DFT results

Q: What does r2SCAN-L give for kesterite ZnCu₂GeS₄ (space group I4̄)?
A: The calculated band gap is 0.8 eV.
Experiment gives it a band gap of 2.11 eV (10 K, optical transmission).

Q: What does evGW@r2SCAN give for Zn₂BeHgS₂Se₂ (space group P2) (strained +1.5% in shear between [001] and [010])?
A: The calculated band gap is 2.4 eV.

Task: estimate the r2SCAN+U result for PuNiMgO₆ (space group C2/c).
Answer: calculated band gap 0.8 eV

Q: What does hybrid DFT (HSE06) give for Pu₂CoCdO₈ (space group Cmmm)?
A: The calculated band gap is 2.1 eV.

Q: What does AM05 give for Al₃Zr₃Si₂C₄ (space group P3̄m1) (at the lattice parameters of Ti₃Al₃Si₂C₄)?
A: The calculated band gap is 0.0 eV.

Q: What does r2SCAN+D3(BJ)-ATM give for Al₂In₃AsN₂P₂ (space group Cm)?
A: The calculated band gap is 0.0 eV.

Q: What does GW (G0W0 from r2SCAN) give for ordered Sn₀.₁₂₅Ge₀.₈₇₅P₂ (space group Pm) (start: r²SCAN)?
A: The calculated band gap is 1.8 eV.

Task: estimate the DFT (LDA) result for orthorhombic SiS2 (space group Ibam).
Answer: calculated band gap 2.7 eV

Task: estimate the hybrid DFT (HSE06) result for TiOBrF (space group Cmcm).
Answer: calculated band gap 2.3 eV

Q: What does HSE06+D3 give for BeCu₂SiTe₄ (space group I4̄)?
A: The calculated band gap is 1.5 eV.

Q: What does DFT (r2SCAN) give for Ti₂B₃ (space group Cmcm)?
A: The calculated band gap is 0.0 eV.

Q: What does DFT (r2SCAN) give for IrRe₆W (space group P6̄m2)?
A: The calculated band gap is 0.0 eV.

Task: estimate the LAK result for pyrite-type MgO₂ (under biaxial strain of -4.5% in the (001) plane).
Answer: calculated band gap 4.8 eV
Measurements on MgO2 (Pa-3) find an optical gap of 4.41 eV (nanostructure, UV-Vis absorption).

Q: What does DFT (r2SCAN) give for TiYLaO₅ (space group P2₁/c)?
A: The calculated band gap is 3.8 eV.

Q: What does rVV10 give for InGa3Te3Se (space group P3m1) (-1.5% biaxial strain in the (0001) plane)?
A: The calculated band gap is 0.2 eV.

Q: What does hybrid DFT (HSE06) give for CaScSeS (space group R3m) (on the lattice of CaYSeS)?
A: The calculated band gap is 0.0 eV.